First-principles data

| compound | symmetry | case | observed | theory | theoretical bandgap energy [eV] |
|---|---|---|---|---|---|
| SrAg2MnV2O8 | C2/c | - | - | HSE06 hybrid DFT | 2.92 |
| MgHf5N6 (010) | C2/m | 4.7 Å slab | - | GGA-PBEsol | 0.00 |
| MgAl2SiN4 | Pmn21 | - | - | rev-vdW-DF2 | 4.22 |
| Sr2CuAuO4 | C2/m | - | - | M06-HF | 9.01 |
| GdSiO | C2/m | - | - | SCAN+rVV10 | 0.76 |
| (CH3NH3)2AgInBr6 | P-3 | - | - | HSE06 hybrid DFT | 3.42 |
| ordered MgS0.5Se0.5 | P-4m2 | ε_biax = +0.5% in the (100) plane | - | GGA-PBEsol | 2.65 |
| Ag5Al2 | P-1 | - | - | HSE06 hybrid DFT | 0.00 |
| CsNpO4 | P4/mmm | - | - | HSE06 hybrid DFT | 2.47 |
| GaAl2Sb3 | Cmc21 | - | - | HSE06 hybrid DFT | 1.22 |
| ScRh4Zn8 | I4/mmm | - | - | r2SCAN meta-GGA | 0.00 |
| Sc4HfZrCo6 | I4/mmm | - | - | HSEsol | 0.00 |
| RbH | R3m | - | RbH (Fm-3m): band gap 4.91 eV (powder, optical transmission) | r2SCAN meta-GGA | 3.43 |
| LuPt2Si2 | P4/nmm | - | - | r2SCAN meta-GGA | 0.00 |
| TaPt2 | I4/mmm | (001) surface, 4.2 Å film | - | HSE06 hybrid DFT | 0.00 |
| Pt6AgAu | P4/mmm | superlattice with 1/1 periodicity | - | TM | 0.00 |
| LiBaNpN3 | Cmcm | - | - | r2SCAN meta-GGA | 1.29 |
| Ba2BiInSe5 | Cmc21 | - | optical gap 1.4 eV (powder, 298 K, diffuse reflectance) | HSE06 hybrid DFT | 1.83 |
| Hf3NbFe4 | P4/mmm | - | - | HSE06 hybrid DFT | 0.00 |
| Rb3InI4 | Cmmm | - | - | HSE06 hybrid DFT | 3.68 |
| Ba2LuTaO6 | Fm-3m | - | - | RS-DDH | 5.68 |
| NbNiSn | P63/mmc | - | - | r2SCAN meta-GGA | 0.00 |
| MgGa2GeO6 | R-3 | - | - | DD-RSH-CAM | 7.05 |
| FrCoF4 | P-1 | - | - | HSE06 hybrid DFT | 4.09 |